Experimental results

CaGaN (P4/nmm, 6 atoms per cell, diffraction) | experimental | volume of the unit cell 96.33 Å³
PtAl (B20, P213, Z = 4) | experimental | volume of the unit cell 114.4 Å³
TbMgCo4 (F-43m, Z = 4, 295 K, powder X-ray diffraction) | experimental | volume of the unit cell 354.3 Å³
Fe2TiO4 (ulvospinel, Fd-3m, 56 atoms per cell) | experimental | volume of the unit cell 620.7 Å³
Ce2Fe17C3 (R-3m, hexagonal axes, 66 atoms per cell) | experimental | volume of the unit cell 830.3 Å³
ThRh4B4 (P42/nmc, 18 atoms per cell, single crystal, 293 K, single-crystal X-ray diffraction) | experimental | volume of the unit cell 216.2 Å³
NdZnAsO (P4/nmm, 8 atoms per cell, powder) | experimental | volume of the unit cell 145.3 Å³
Fe2CoO4 (alloy, Fd-3m, Z = 8, X-ray diffraction) | experimental | volume of the unit cell 588.5 Å³